According to r²SCANh, Nb4O15Sr5 (P-3c1) has a calculated band gap of 4.26 eV. In experiments on it, the band gap is 4.04 eV (powder, diffuse reflectance onset).
At the PET-MAD-S 1.6 (machine-learned potential) level, Cd4Se5TeZn2 (Cm) shows a shear modulus (Hill average) of 18.18 GPa, a Young's modulus (Hill average) of 48.54 GPa, a Poisson's ratio (Hill average) of 0.335, a longitudinal speed of sound in a polycrystal of 3.648 km/s, a transverse speed of sound in a polycrystal of 1.817 km/s and an elastic Debye temperature of 200.6 K.
According to r2SCAN meta-GGA, ScHfRuCu (P4mm) has a unscreened plasma energy of free electrons of 5.00 eV, a least unscreened plasma energy over polarisations of 4.63 eV, a lowest plasmon of 13.09 eV, a sunlight absorbed by an opaque piece of 47 %, a daylight through a 10 nm film of 28 % and a width of hyperbolic range of 0.00 eV.
At the r²SCAN+rVV10 and r²SCAN level, CaF8Sb2 (C2/m) shows an electron Frohlich coupling of 5.28, an electron polaron binding of 240 meV, a hole Frohlich coupling of 12.1 and a mean longitudinal polar phonon of 42 meV.